Ba3V2P6H6O24 (R-3c, hexagonal axes, Z = 6, 298 K, diffraction) was studied experimentally, and its conventional cell volume equals 2841 Å³. As measured, SrTaNO2 (I4/mcm, 20 atoms per cell, powder, X-ray diffraction) is found to have a conventional cell volume of 262.5 Å³. As measured, CoCu2O3 (Pmmn, Z = 2, diffraction) is found to have a conventional cell volume of 119.8 Å³. As measured, CeAlSi (I41md, Z = 4, powder X-ray diffraction) is found to have a conventional cell volume of 263.4 Å³. AlN (rock salt (B1), Fm-3m, 8 atoms per cell) was studied experimentally, and its conventional cell volume equals 66.09 Å³. As measured, NaTl (Fd-3m, 16 atoms per cell, diffraction) is found to have a conventional cell volume of 415.5 Å³. Ba2YCu4O8 (Cmmm, 30 atoms per cell, 11 K, diffraction) was studied experimentally, and its conventional cell volume equals 402.6 Å³. KLiH2WO5 (Pbca, Z = 8, 293 K, diffraction) was studied experimentally, and its conventional cell volume equals 1067 Å³. Ti3Ir (Pm-3n, Z = 2, polycrystal, 295 K, powder XRD) was studied experimentally, and its conventional cell volume equals 125.6 Å³. As measured, CH7O4N7 (P-1, Z = 2, 293 K, diffraction) is found to have a conventional cell volume of 367.1 Å³. SrAs4Rh6 (P-6m2, Z = 1, diffraction) was studied experimentally, and its conventional cell volume equals 172.3 Å³. As measured, Cs2In6Ge3Te14 (P-3m1, Z = 1, 293 K, diffraction) is found to have a conventional cell volume of 927.1 Å³. KC2O4N4H3 (P21/c, Z = 4, 296 K, diffraction) was studied experimentally, and its conventional cell volume equals 628 Å³. CoH4SO6 (Cmc21, 144 atoms per cell, 298 K, diffraction) was studied experimentally, and its conventional cell volume equals 1361 Å³. As measured, Li2S (anti-fluorite, Fm-3m, Z = 4, 298 K) is found to have a conventional cell volume of 186.7 Å³. Ti3Cu (tetragonal, P4/mmm, Z = 1) was studied experimentally, and its conventional cell volume equals 61.11 Å³. Cs2ZnAgC5S5N5 (Pmn21, Z = 2, 293 K, diffraction) was studied experimentally, and its conventional cell volume equals 856.8 Å³. As measured, C6H6Cl2CuN4 (P-1, Z = 2, 173 K, diffraction) is found to have a conventional cell volume of 465.6 Å³. TiH7C6Br4N (P21/c, Z = 4, 173 K, diffraction) was studied experimentally, and its conventional cell volume equals 1156 Å³. As measured, H30Ir2PtN10Cl10 (C2/m, 106 atoms per cell, 294 K, diffraction) is found to have a conventional cell volume of 1174 Å³. Np (Pnma, 8 atoms per cell, diffraction) was studied experimentally, and its conventional cell volume equals 153.8 Å³. C7H6Cl4N2O2 (Cc, Z = 4, 295 K, diffraction) was studied experimentally, and its conventional cell volume equals 1116 Å³. CoO (P63mc, 4 atoms per cell, powder) was studied experimentally, and its conventional cell volume equals 47.42 Å³. LuV2Al20 (CeCr2Al20-type cubic, Fd-3m, 184 atoms per cell, powder, 300 K, X-ray diffraction) was studied experimentally, and its conventional cell volume equals 3054 Å³. As measured, NiCoMnGa (F-43m, 16 atoms per cell, powder X-ray diffraction) is found to have a conventional cell volume of 195.4 Å³. As measured, HgSe (F-43m, Z = 4) is found to have a conventional cell volume of 224.8 Å³. In3Co (P42/mnm, Z = 4, diffraction) was studied experimentally, and its conventional cell volume equals 330.8 Å³. CaH2O2 (P-3m1, Z = 1, diffraction) was studied experimentally, and its conventional cell volume equals 54.82 Å³. C2N2Se3 (Pnma, Z = 4, diffraction structure refinement) was studied experimentally, and its conventional cell volume equals 615.7 Å³. As measured, Rb2UPt3S6 (Fmmm, Z = 8, 100 K, diffraction) is found to have a conventional cell volume of 2345 Å³. CoSbS (Pmn21, 6 atoms per cell, diffraction) was studied experimentally, and its conventional cell volume equals 102.9 Å³. As measured, La2O3 (cubic, Ia-3, Z = 16, powder, 298 K, minority phase in V-Fe-Ti-Cr-La alloy, 5 at% La, XRD Rietveld refinement) is found to have a conventional cell volume of 1446 Å³.